First-principles data

* Be2GeO4 [R-3]: r2SCAN shifted to the HSE06 gap refractive index at long wavelengths 1.69, electronic permittivity 2.85, refractive index at 589 nm 1.70, birefringence at long wavelengths 0.015, birefringence at 589 nm 0.015, Abbe number 71 [experiment: refractive index = 1.72 (powder, at 589 nm, in the basal plane, grain immersion in white light)]